Calculated properties

Task: estimate the r2SCAN+U+rVV10 result for LiV4OF15 (Amm2).
Answer: ΔH_f -2.9 eV/atom

Task: estimate the r2SCAN+D4 result for monoclinic VTe2 (C2/m, monoclinic).
Answer: bulk modulus B 31 GPa

Task: estimate the SCAN0 result for BaF2 (P63/mmc) (remark: doubtful: it includes the strain energy of another functional's geometry).
Answer: energy relative to the fluorite phase 100.6 meV atom⁻¹

Q: What does r2SCAN+U give for WNiHoNaO6 (P2_1, monoclinic)?
A: The bulk modulus B is 152 GPa.

Q: What does EAM (force field) give for FePtPdCu (I-4m2)?
A: The lowest zone-center optical phonon frequency (negative if imaginary) is 110.6 cm^-1.

Q: What does r2SCAN give for Pb3RaF8 (I4/mmm, tetragonal)?
A: The electron effective mass is 1.60 m_0.

Task: estimate the r2SCAN+rVV10 result for FeS (Cmme, orthorhombic).
Answer: mean atomic volume 18 Å³/atom
When FeS (P-62c) is measured, the volume is 15.10 Å³/atom (diffraction).

Task: estimate the r2SCAN result for PdPt3Ga4 (R3).
Answer: free-carrier plasma energy without interband screening 3.44 eV, lowest unscreened intraband plasma energy over electric-field directions 3.24 eV, ħω of the lowest plasmon 17.77 eV, α_s (opaque sample) 46 %, T_vis of a 10 nm film 18 % and hyperbolic bandwidth 0.00 eV

Task: estimate the r2SCAN+U+rVV10 result for a (100) slab of Cu5O4Cl (P2_1/m, monoclinic).
Answer: surface energy per unit area 1.0 J/m2

Task: estimate the r2SCAN+rVV10 result for the (103) surface of Ac2O2Te (I4/mmm).
Answer: surface energy per unit area 0.8 J/m2

Q: What does r2SCAN give for V2KRb2CsO7 (C2/m, monoclinic)?
A: The electric field gradient V_zz at Cs is -10.5 ×10²¹ V/m², the electric field gradient asymmetry η at the cesium nucleus is 0.97, the Cs NQCC (absolute value) is 0.868 MHz, the highest-frequency Cs NQR line is 0.167 MHz, the electric field gradient V_zz at Rb is -2.82 ×10²¹ V/m² and the electric field gradient asymmetry η at the rubidium nucleus is 0.42.

Q: What does r2SCAN give for Al2Cu3Zr3 (P-62m, hexagonal)?
A: The electric field gradient V_zz at Zr is -5.36 ×10²¹ V/m², the electric field gradient asymmetry η at the zirconium nucleus is 0.78, the Zr NQCC (absolute value) is 22.8 MHz, the highest-frequency Zr NQR line is 6.26 MHz, the electric field gradient V_zz at Cu is 0.95 ×10²¹ V/m² and the electric field gradient asymmetry η at the copper nucleus is 0.96.